Task: estimate the r²SCAN result for Sr2Ni4AlGe3 in P-4m2, No. 115.
Answer: CIELAB lightness 80, CIE 1976 a* coordinate 0.00, colour coordinate b* 15 and CIELAB chroma C* 15

In experiments on TaRh3 (Pm-3m), the volume is 14.38 Å³/atom (diffraction).
Task: estimate the PBE0 result for L12 TaRh3 in Pm-3m.
Answer: average volume per atom 14.3 Å3/atom